LiRh2Zn [Fm-3m] was studied in r2SCAN, where its atomic volume equals 12.8 A^3/atom.

GaTeI [Pnnm, #58] was studied in PBE, where its formation energy from the elements equals -0.43 eV atom⁻¹.

Within HSE06, LiScS2 [R-3m] is found to have a calculated bandgap energy of 2.45 eV.

Within Tersoff (force field), zinc-blende BeO is found to have an E − E(P42/mnm) of -162.8 meV/atom.

Within HSE06@PBE, a two-dimensional (2D) nanosheet of SiSSe (remark: doubtful) is found to have an electron affinity χ of 5.09 eV.

Li5V3Te7O30 [P1] was studied in r2SCAN+U, where its calculated bandgap energy equals 0.87 eV.

Within r2SCAN, TaB [I41/amd] is found to have a magnetic moment of 0.00 μB/atom.

Within PBE, the (10-10) surface of MnFeTe2 [P-3m1] (14.4 Å film) is found to have a work function of 4.64 eV.

cubic BAs was studied in WC, where its calculated min. direct gap equals 3.332 eV. Measurements on it find a smallest direct gap of 4.12 eV (zinc blende, 300 K, spectroscopic ellipsometry).

Within HSE06@PBE, a (100) slab of YAgTe2 [P-421m, #113] (10.4 Å film) is found to have a surface ionization potential of 5.59 eV.

Within r2SCAN, Rb2O2 [Immm, #71] is found to have a formation energy from the elements of -1.12 eV atom⁻¹. In experiments on it, the formation enthalpy is -118.1 kcal/mol.

TaP [I41md, #109] was studied in PET-OMAD-S (machine-learned potential), where its bulk modulus K equals 202 GPa. Experiment gives it a bulk modulus of 225 GPa (synchrotron XRD in a diamond anvil cell).